Crystal	Space group	Case	Theory	Remark	Result	experiment
strontium tin selenide SrSn$_{2}$Se$_{4}$	Fdd2	-	r2SCAN+D3	it relaxed far from the starting structure	lattice parameter along the a axis 21.120 Å; b lattice parameter 21.066 Å; cell parameter along the c axis 15.118 Å	a = 21.892, b = 21.893, c = 13.547 Å (293 K, diffraction, on the paper's own axes)
K4P3	Cmcm	-	HSE06+SOC	-	undoped thermopower at 300 K with ∇T along c 35 μV/K; undoped thermopower at 600 K with ∇T along c 74 μV/K; undoped thermopower at 900 K with ∇T along c 96 μV/K	-
CuPdAsO	P4/nmm	-	SevenNet-l3i5 (machine-learned potential)	-	stiffness matrix element C11 124.5 GPa; stiffness matrix element C12 147.9 GPa; stiffness matrix element C13 54.30 GPa; stiffness matrix element C33 77.68 GPa; stiffness matrix element C44 10.53 GPa	-
CsKH$_{6}$TeO$_{10}$S	P2$_{1}$/c	-	r2SCAN	-	number of 5s electrons per tellurium atom in filled states 0.8; DOS-weighted average of E − E$_{VBM}$ over occupied Te 5s states -10.48 eV; number of 5p electrons per tellurium atom in filled states 1.4; DOS-weighted average of E − E$_{VBM}$ over occupied Te 5p states -6.12 eV; number of 3p electrons per sulfur atom in filled states 1.2; DOS-weighted average of E − E$_{VBM}$ over occupied S 3p states -5.55 eV	-
Mg-La-Au-Ag compound Mg$_{4}$La$_{2}$AuAg	Pm	-	r2SCAN	-	density of states within about 0.4 eV of the Fermi energy 0.599 states/eV per atom; relative energy taking the Amm2 atomic ordering with 67% unlike-species pairs as zero -0.926 meV/atom	-
Pt3SSe2Te3	Cm	-	rev-vdW-DF2	-	density of states within about 0.2 eV of the Fermi energy 0.286 states/eV per atom	-
La4Mg3Ga	P4/mmm	-	r2SCAN	-	interband contribution to ε$_{2}$ at 3 eV 11; interband contribution to ε$_{2}$ at 5 eV 4.6	-
Pr-Pd-In compound PrPdIn$_{5}$	P4/mmm	(112) surface	RPBE	-	E$_{ad}$ of H using RPBE 0.15 eV	-
hafnium zirconium iron silicide HfZrFe$_{4}$Si$_{2}$	P4/mmm	(111) surface, spin-unpolarized	r2SCAN	-	surface energy σ 2.84 J/m2	-
scandium hafnium tantalum carbide Sc$_{2}$HfTaC$_{4}$	P2/m	-	AM05	-	density of states within about 0.4 eV of the Fermi energy 0.322 states/eV per atom	-
manganese iron fluoride MnFe$_{2}$F$_{6}$	P4$_{2}$/mnm	-	r2SCAN+U	-	E$_{f}$ -2.67 eV atom⁻¹	-
Rb5AuH4	C2/m	-	r2SCAN+rVV10	-	E$_{f}$ -0.23 eV atom⁻¹	-